{"formula": "CHN5O3 (Cc, Z = 4, 173 K, diffraction)", "source": "lab-measured", "cell volume [Å³]": 449}
{"formula": "Ca3Sc2Si3O12 (Ia-3d, 160 atoms per cell, diffraction)", "source": "lab-measured", "cell volume [Å³]": 1840}
{"formula": "Ba3AlF9 (Pnc2, Z = 8, diffraction)", "source": "lab-measured", "cell volume [Å³]": 1630}
{"formula": "GdC2 (CaC2 type, tetragonal, I4/mmm, 6 atoms per cell)", "source": "lab-measured", "cell volume [Å³]": 86}
{"formula": "V2CoO4 (Fd-3m, 56 atoms per cell, 300 K, X-ray powder diffraction)", "source": "lab-measured", "cell volume [Å³]": 594}
{"formula": "Cu4P2O9 (P-1, Z = 2, diffraction)", "source": "lab-measured", "cell volume [Å³]": 338}
{"formula": "Y3Co13B2 (P6/mmm, 18 atoms per cell, 295 K, X-ray powder diffraction)", "source": "lab-measured", "cell volume [Å³]": 236}
{"formula": "PON9 (P21/c, Z = 4, 140 K, diffraction)", "source": "lab-measured", "cell volume [Å³]": 619}
{"formula": "Hg2P3Br (Pbcn, 24 atoms per cell, crystal structure refinement)", "source": "lab-measured", "cell volume [Å³]": 558}
{"formula": "CeZn (CsCl type, Pm-3m, 2 atoms per cell)", "source": "lab-measured", "cell volume [Å³]": 51}
{"formula": "InTe (cubic rocksalt, Fm-3m, 8 atoms per cell, 300 K, powder X-ray diffraction)", "source": "lab-measured", "cell volume [Å³]": 236}
{"formula": "YSi2 (alpha-ThSi2 type, I41/amd, 12 atoms per cell)", "source": "lab-measured", "cell volume [Å³]": 219}